DFT results

compound & symmetry & system & measured & method & result \\
\hline
CoNi$_3$Mn & I4mm, No. 107 & - & - & PBEsol & density of states within about 0.2 eV of the Fermi level 1.308 states/eV per atom; spin polarisation near the Fermi level -47.78 %; largest spin moment on one atom 3.193 μB \\
NiFeMn$_2$ & Pmm2, No. 25 & at 4 GPa & - & WC & theoretical band gap 0.0 eV \\
NaBa4B3N6 & Im-3m & - & - & r²SCAN & bulk modulus 68 GPa \\
AgCa$_2$ & I4/mcm, No. 140 & - & - & optPBE-vdW & volume 31 Å³ per atom \\
Rb2CaPbBi2 & Ibam & - & - & r²SCAN+rVV10 & energy above hull 26 meV/atom; cohesive energy 2.62 eV/atom; density 5.55 g/cm³; formation energy with spin-orbit coupling -0.593 eV/atom \\
NdTaO4 & P21/c & - & - & r²SCAN & electrons per atom (filled shells, Nd 5d) 1.1; band centre from the valence band top (filled shells, Nd 5d) -2.44 eV; electrons per atom (filled shells, Ta 5d) 2.3; band centre from the valence band top (filled shells, Ta 5d) -3.43 eV; electrons per atom (filled shells, O 2p) 4.9; band centre from the valence band top (filled shells, O 2p) -1.91 eV \\
La2PtSe & P4/mmm & - & - & r²SCAN & density of states within about 0.2 eV of the Fermi level 0.983 states/eV per atom; mean Fermi velocity 4.065 10⁵ m/s \\
Al$_2$SiTe & I$\bar{4}$2d, No. 122 & p-type transport & - & HSE06+SOC & highest power factor over relaxation time (300 K) 10 ×10¹⁰ W/(m K² s); highest power factor over relaxation time (600 K) 36 ×10¹⁰ W/(m K² s); highest power factor over relaxation time (900 K) 65 ×10¹⁰ W/(m K² s) \\
ZnCu$_4$Ni$_4$ & I4/mmm, No. 139 & - & - & r²SCAN & plasma frequency 4.04 eV; rms Fermi velocity 3.49 ×10⁵ m/s; resistivity times mean free path 12.1 ×10⁻¹⁶ Ω m²; lowest plasma frequency 3.38 eV; highest plasma frequency 4.33 eV; resistivity times mean free path along best axis 11.1 ×10⁻¹⁶ Ω m² \\
ScBi$_2$S$_4$Br & C2/m, No. 12 & - & - & r²SCAN+rVV10 shifted to the HSE06 gap & refractive index at long wavelengths 2.95; electronic permittivity 8.68; refractive index at 589 nm 3.26; birefringence at long wavelengths 0.196; birefringence at 589 nm 0.243; onset of direct absorption at 1 per μm 2.73 eV \\
TaNi14Si & P4/mmm & - & - & r²SCAN & field gradient Vzz (Ta) -6.44 ×10²¹ V/m²; field gradient's asymmetry (Ta) 0.00; quadrupole coupling size (Ta) 493 MHz; highest NQR line (Ta) 106 MHz; field gradient Vzz (Si) -0.55 ×10²¹ V/m²; field gradient's asymmetry (Si) 0.00 \\
CuLuSe$_2$ & C2/m, No. 12 & - & - & MS1 & theoretical band gap 1.4 eV \\
CuZnCoF6 & C2/c & - & - & r²SCAN+U & hole mass (at 3° from the normal to the ab plane) 7.7 m_e \\
Y4Ni3Rh & Pmm2 & - & - & r²SCAN & elastic constant (C11) 109 GPa; elastic constant (C12) 76.1 GPa; elastic constant (C13) 61.8 GPa; elastic constant (C22) 111 GPa; elastic constant (C23) 80.3 GPa; elastic constant (C33) 109 GPa \\
Na$_4$Ge$_2$Te$_5$ & P$\bar{1}$, No. 2 & - & volume = 31.18 Å³/atom (diffraction) & r²SCAN & volume 31 Å³ per atom \\
SrTlPO$_4$ & P2$_1$/m, No. 11 & - & - & r²SCAN+rVV10 & electron mass (along b) 0.75 m_e; electron mass (at 4° from a) 0.89 m_e; electron mass (at 4° from the normal to the ab plane) 1.7 m_e \\